Computed values

berlinite (AlPO₄) (space group P3₁21) was studied in r2SCAN+rVV10, where its cell volume per atom equals 12.5 Å3/atom. When it is measured, the volume is 12.86 Å³/atom (diffraction).
Na₂AuF₅ (space group Immm) was studied in DFT-r2SCAN, where its calculated band gap Eg equals 2.14 eV.
SrZn₄Al (space group Cmmm) (wavelength: 532, thickness: 10) was studied in PBEsol, from the optical spectrum, where its conduction-electron plasma energy equals 5.73 eV.
Within DFT-r2SCAN, LaHfP₂ (space group R3̄m) is found to have a magnetization M of 0.00 μB/atom.
Zn_Y (site 2 of 2) in ScInY₂O₆ (space group R3) (Zn doping level: 25%) was studied in DFT-PBEsol, where its unit cell dimension a equals 5.526 Å, its cell parameter along the c axis equals 14.41 Å, its doped-site bond distance d_avg, averaged over the 6 nearest neighbours equals 2.163 Å and its volumetric strain based on volume per atom equals -2.964 %.
HfTaNb₂C₄ (space group P4/mmm) was studied in DFT-PBEsol, where its stiffness matrix element C33 equals 689.7 GPa, its stiffness matrix element C44 equals 183.7 GPa, its Poisson's ratio from the Hill-averaged bulk and shear moduli equals 0.212, its polycrystalline P-wave velocity equals 7.422 km/s, its aggregate shear-wave velocity VS equals 4.485 km/s and its θD^el equals 658.7 K.
Na₂ZnTiSe₄ (space group I4̄) was studied in an optimally tuned hybrid (PBE-based), where its tuned short-range Fock exchange fraction α equals 33.3 % and its quadratic spread of the Wannier function used to tune the functional equals 2.50 Å².
SnS:Na ([Na] = 10^17.5 cm⁻³, growth temperature 300 °C, anion share 1) was studied in r2SCAN, where its log10 p (cm^-3) equals 19.44 and its supersaturation of the dopant equals -0.409 eV.
CrB-type ScSi (space group Cmcm) was studied in r2SCAN+rVV10, where its solar absorptance αs (flat surface) equals 50 %, its −ε1/ε2 at 633 nm equals 0.00, its spectral reflectance at 633 nm equals 42 % and its reflectivity difference ΔR between polarisations at λ = 633 nm equals 7 points.
KCuMoN₂ (space group P4̄m2) ([100] axis strained uniaxially by -1.5%) was studied in vdW-DF2, where its near-Fermi-level density of states (DOS, window half-width ≈ 0.2 eV) equals 0.643 states/eV per atom, its elastic strain energy equals 1.264 meV per atom and its σ_uniaxial (tensile > 0) equals -1.619 GPa.
Within DFT-r2SCAN, Ti3CAs (space group Cmcm) is found to have a solar absorptance αs (flat surface) of 47 %, a −ε1/ε2 at 532 nm of 0.00, a spectral reflectance at 532 nm of 47 %, a daylight transmittance at a film thickness of 10 nm of 28 %, a reflectivity difference ΔR between polarisations at λ = 532 nm of 3 points and a second-highest principal plasma energy divided by the highest of 0.71.
Within DFT-r2SCAN, Hf₂CN (space group P4/mmm) is found to have a ρ(300 K) of 12.6 micro-ohm cm.
Within the Bethe-Salpeter equation (on r2SCAN's bands), MgB2O4 (space group I-4) (gap: G0W0) is found to have a BSE-calculated electron–hole binding energy of the lowest-lying spin-singlet exciton of 0.720 eV, an energy separation from S1 to the first bright excitonic state of 0.000 meV, an energy difference ΔE between the first non-dark singlet state and the lowest singlet state of 0.000 meV, a total oscillator strength density of the lowest-lying bright exciton of 3.07 per nm³, an oscillator strength f of the lowest-energy bright exciton, maximized over light polarization of 9.2 per nm³ and an exciton singlet–triplet splitting of 116.3 meV.
Within DFT-HSE06, chalcopyrite AgInTe₂ is found to have a calculated direct band gap of 0.98 eV. Measurements on it find a smallest direct gap of 1.12 eV (300 K, absorption).
Within PET-OMat-S (machine-learned potential), IrCuAl3 (space group P3m1) is found to have an enthalpy of formation of -0.59 eV per atom.
AlGeSe (space group R-3m) was studied in DFT-r2SCAN, where its average electron effective mass equals 0.54 m0.
Within DFT-PBEsol, B2 YZn (space group Pm3̄m) (-2% equibiaxial strain in (001)) (remark: doubtful) is found to have a lattice strain Δd/d0 of the (001) planes of 2.176 %.
NiGa₃ (space group P3̄m1) was studied in DFT-r2SCAN, where its volumetric mass density equals 6.97 g cm⁻³, its cohesion energy equals 3.51 eV per atom and its DOS at the Fermi level equals 0.37 per eV per atom.
CdSeO3 (space group Pnma) (+2.25% shear strain between [010] and [100]) was studied in DFT-PBE, where its elastic strain energy equals 0.383 meV per atom and its shear stress equals 0.380 GPa.
Within DFT-PBEsol, ZnTe (+1% equibiaxial strain in (001)) (remark: doubtful) is found to have a lattice strain Δd/d0 of the (001) planes of -1.172 %.
Within DFT-PBEsol, ZnO (+1.2% equibiaxial strain in (0001)) is found to have a lattice strain Δd/d0 of the (0001) planes of -1.224 %.
Within DFT-PBEsol, the (0 1 0) surface plane of CoNiGeSi (space group Pmc2₁) (5.9 Å thick layer) (remark: doubtful: it includes the strain energy of another functional's geometry) is found to have a surface energy per unit area of 2.20 J m⁻².
Within PET-MAD, Th₂IrGe₂ (space group C2/m) is found to have a MLIP-predicted thermal pressure coefficient αK_T at 300 K of 2.81 MPa/K.
Within r2SCAN, quasi-harmonic to first order, LiSn₃ (space group F4̄3m) is found to have a r²SCAN orientation-averaged coefficient of linear thermal expansion at 300 K of 12.6 ppm/°C, a linear thermal expansivity α averaged from 300 K to 1000 K using the r2SCAN meta-GGA of 13.2 ppm/°C, a r2SCAN-calculated mean Grüneisen constant at 300 K of 1.01 and an αV BT (300 K, r²SCAN) of 1.37 MPa/K.